Simulation summary

r²SCAN run on ScNiAl (#63) finished: net moment = 0.00 μB per atom
r2SCAN+rVV10 run on LiTlInCl6 (#149) finished: energy of formation = -1.41 eV per atom
MACE-MPA-0 (machine-learned potential) run on calcium titanate-type MgAl2O4, -0.5% uniaxial strain along [001] finished: volume = 8.8 Å³ per atom [experiment: unstrained MgAl2O4 (Fd-3m): volume 9.87 Å³/atom (diffraction)]
r²SCAN run on TmY2N3 (#164) finished: energy of formation = -2.01 eV per atom
r²SCAN run on La2Pd4Pt2Si (I4/mmm) finished: unscreened plasma energy of free electrons = 2.65 eV, least unscreened plasma energy over polarisations = 2.27 eV, lowest plasmon = 11.28 eV, plasmonic quality −ε1/ε2 at 633 nm = 0.04, sunlight absorbed by an opaque piece = 45 %, daylight through a 10 nm film = 30 %
r²SCAN run on orthorhombic Sr2Ge (100) (#62), Sr termination above Sr finished: surface energy = 0.70 J/m²
HSE run on Mg3CrN3 (#194) finished: sizes of the largest moments within atomic spheres (Cr) = 0.81 μB
r2SCAN+U run on Y2MgCrO6 (#2) finished: distance to the next valence band of its spin = 0.02 eV
AM05 run on δ-Pd2Al3 (#164) (remark: without LO-TO splitting) finished: top optical phonon = 342 cm⁻¹
r²SCAN run on wurtz-stannite Ag2CdSiS4, point defect Hf(Cd), 1 in 4 finished: substitution energy = 0.76 eV
r²SCAN run on La4Ag3Ga (#123) finished: electrons per atom (filled shells, Ga 4s) = 1.2, band centre from the Fermi level (filled shells, Ga 4s) = -5.96 eV, electrons per atom (filled shells, Ga 4p) = 2.0, band centre from the Fermi level (filled shells, Ga 4p) = -1.43 eV
a model fitted to full electron-phonon transport (PBEsol, on bands fitted to HSE06's) run on AgAlO2 (#194) finished: best power factor with electrons, as a mean over directions, by a model fitted to full matrix elements = 7.3 μW/(cm K²)
r²SCAN run on La2Ir3Ni (#166) finished: volume = 18.3 Å³ per atom
r2SCAN+U run on Co7Sb2O12 (#5) finished: elastic constant (C11) = 234 GPa, elastic constant (C12) = 121 GPa, elastic constant (C13) = 105 GPa, elastic constant (C22) = 253 GPa, elastic constant (C23) = 105 GPa, elastic constant (C33) = 270 GPa
r²SCAN run on SmCrS3 (#62) finished: bulk modulus = 96 GPa
r²SCAN run on In3Ga7Sn2 (P2/m) finished: absorption of a small sphere in water (400 to 700 nm) = 5.6 μm²/μm³, absorption of a small sphere in water (700 to 1350 nm) = 1.4 μm²/μm³